DFT results

Compound  Symmetry  Case  expt.  Method  Remark  Result
1T-PdTe$_2$  -  -4.5% strain along the [11-20] axis, no transverse cell relaxation  unstrained PdTe2 (CdI2 type, P-3m1): resistivity = 60 μΩ cm (ceramic, 300 K, electrical resistivity)  DFT-PBEsol  -  ρ(300 K) 13.9 μΩ cm
orthorhombic Mn-Fe-Pt-Pd compound MnFe$_3$Pt$_2$Pd$_2$  Pmmm  -1.2% [100] uniaxial strain  -  MACE-MPA-0 (machine-learned potential)  -  E$_{strain}$ 0.711 meV per atom; longitudinal stress in uniaxial tension (+) or compression (−) -1.282 GPa
rhombohedral MnRuF$_6$ (manganese ruthenium fluoride)  R-3  -  -  r2SCAN+U  -  calculated minimum direct band gap 0.47 eV
tetragonal SrTi$_2$Bi$_2$O (strontium titanium bismuth oxide)  P4/mmm  -  -  DFT-r2SCAN  -  density 7.37 g/cm³; signed distance to the hull of all other phases (positive above) 22 meV per atom; cohesion energy 4.45 eV/atom; total DOS at the Fermi energy 0.19 per eV per atom
triclinic In$_2$Ti$_3$TeO$_{12}$  P1  -  -  DFT-r2SCAN  -  density 5.66 g/cm³; cohesion energy 5.47 eV/atom
Zn2SeCl2  C2  -  -  r2SCAN+rVV10  -  volume per atom 24.1 Å^3/atom
tetragonal CuS$_2$ (copper sulfide)  P-42$_1$m  -  CuS2 (pyrite type, Pa-3): density = 4.24 g/cm³  DFT-PBE  -  density 3.02 g/cm³; signed distance to the hull of all other phases (positive above) 45 meV per atom; cohesion energy 3.30 eV/atom; total DOS at the Fermi energy 0.68 per eV per atom
InGaSe2  P-3m1  sheet, 2 layers  -  MACE-MPA-0+D3(BJ) (machine-learned potential)  -  energy of cleavage 0.31 J/m2
Er2Rh3Si  R-3m  no spin  -  DFT-PBE  -  rigidity modulus 58 GPa; elastic modulus (E) 154 GPa
La2Pd6Cu11  R-3m  -  -  DFT-r2SCAN  -  density 9.45 g/cm³; signed distance to the hull of all other phases (positive above) 7 meV per atom; cohesion energy 4.30 eV/atom; total DOS at the Fermi energy 0.30 per eV per atom
EuPdGe  P21/c  -  -  DFT-r2SCAN  -  density 8.35 g/cm³; cohesion energy 4.22 eV/atom; total DOS at the Fermi energy 0.53 per eV per atom
GaAl3Sb4  P3m1  -  -  DFT-PBE  -  m$_e$* 0.05 mₑ
InP (indium phosphide)  -  +2.4% [111] uniaxial strain  unstrained InP (F-43m): hole mass = 0.4 m_e (298 K)  mBJ  -  orientationally averaged effective hole mass (harmonic average) 0.242 mₑ
monoclinic Hg$_2$SSe  Cc  -  -  DFT-PBEsol  -  volume per atom 27.2 Å^3/atom
tetragonal Tl$_2$I$_3$Br  P4/mmm  -  -  G0W0@r2SCAN (with r2SCAN's spin-orbit coupling added)  -  calculated G0W0+SOC direct band gap 2.39 eV; calculated difference between the direct and fundamental band gaps (G0W0+SOC) 0.00 eV
trigonal CdZnSeTe  P3m1  -  -  DFT-PBE  doubtful: it includes the strain energy of another functional's geometry  heat of formation -0.61 eV/atom